Simulation summary

Compound; Symmetry; Case; Functional; Result; measured
kotulskite (palladium monotelluride); P63/mmc; -; PBEsol+DMFT at 600 K with a fixed double counting, paramagnetic; "paramagnet's gap by DMFT 0.0 eV; mass enhancement by DMFT 1.03; electronic heat capacity coefficient γ by DMFT, per formula unit 2.7 mJ/(mol K²); largest instantaneous local moment along one axis by DMFT 0.75 μB; paramagnet's largest lasting local moment along one axis by DMFT 0.03 μB"; band gap = 0 eV (a metal, no gap), Sommerfeld coefficient = 6.3 mJ/(mol K²) (below 10 K, from the heat capacity, on a polycrystal)
CaF2-type cobalt disilicide; -; double counting: fixed, bands: r2scan, kelvin: 600; r2SCAN+DMFT at 600 K with a fixed double counting, paramagnetic; "paramagnet's gap by DMFT 0.0 eV; mass enhancement by DMFT 1.10; electronic heat capacity coefficient γ by DMFT, per formula unit 2.3 mJ/(mol K²); paramagnet's largest lasting local moment along one axis by DMFT 0.00 μB; largest instantaneous local moment along one axis by DMFT 1.24 μB"; CoSi2 (Fm-3m): Sommerfeld coefficient = 3.69 mJ/(mol K²) (low-temperature specific heat)
Ti3GeC2; P63/mmc; -; r2SCAN+DMFT at 600 K with a fixed double counting, paramagnetic; "paramagnet's gap by DMFT 0.0 eV; mass enhancement by DMFT 1.10; electronic heat capacity coefficient γ by DMFT, per formula unit 5.0 mJ/(mol K²); largest instantaneous local moment along one axis by DMFT 1.53 μB; paramagnet's largest lasting local moment along one axis by DMFT 0.09 μB"; band gap = 0 eV (MAX phase, a metal, no gap), Sommerfeld coefficient = 6.42 mJ/(mol K²) (MAX phase, low-temperature heat capacity)